First-principles data

DFT (PBE) predicts that Cu2Al3 (P-3m1) ((0001) in-plane biaxial strain of -2%) has an electronic density of states near the Fermi level (within about 0.2 eV) of 0.235 states/eV per atom.
DFT (PBE) predicts that Sc3Ir9B4 (R-3m) has a crystallographic density Dx of 14.05 g/cc, a decomposition energy (negative if stable) of 102 meV per atom, an E_coh of 6.99 eV/atom and a DOS at EF of 0.41 per eV per atom.
DFT (PBE) gives L10 NiCu (P4/mmm) a formation energy from the elements of 0.0 eV/atom.
DFT (PBE) predicts that rock-salt BaS (Fm-3m) has a calculated Eg of 2.2 eV. Experiment gives it a band gap of 3.81 eV (an indirect gap, at an unstated temperature).
r2SCAN+rVV10 gives NaCrBrCl2 (Cc) a crystallographic density Dx of 3.26 g/cc, a decomposition energy (negative if stable) of 42 meV per atom, an E_coh of 3.34 eV/atom and a DOS at EF of 0.19 per eV per atom.
r2SCAN meta-GGA gives NiAs-type TiAs a crystallographic density Dx of 5.78 g/cc, a decomposition energy (negative if stable) of 7 meV per atom, an E_coh of 4.83 eV/atom and a DOS at EF of 0.80 per eV per atom.
DFT-LDA predicts that CrPS4 (C2/m) ((001) in-plane biaxial strain of -2.25%) has a calculated Eg of 0.3 eV. When unstrained CrPS4 (C2/m) is measured, the optical gap is 1.4 eV (optical absorption edge).
HSE06 defect energies with mass action predicts that WS2–MoS2 alloy (20% MoS2) doped with Ta to 10^20.55 cm⁻³ and grown at 1100 °C at anion share 0.7 has a base-10 logarithm of the hole concentration per cm³ of 20.55 and a thermodynamic supersaturation of -0.151 eV.
r2SCAN+U predicts that Cs3NiO2(SeO3) (P-1) has a crystallographic density Dx of 4.17 g/cc and a decomposition energy (negative if stable) of 57 meV per atom.
r2SCAN meta-GGA predicts that Mo2ReP3 (P-62m) has a crystallographic density Dx of 9.14 g/cc, a decomposition energy (negative if stable) of 49 meV per atom, an E_coh of 5.38 eV/atom and a DOS at EF of 0.29 per eV per atom.
DFT (PBEsol) predicts that Li2AuSn (F-43m) (under 4 GPa) has a bulk modulus of 86 GPa.
DFT (PBEsol) gives ordered CuI0.25Cl0.75 (P-43m) (remark: doubtful) a ⟨ε∞⟩ of 6.295 and a polarization-averaged long-wavelength refractive index of 2.509.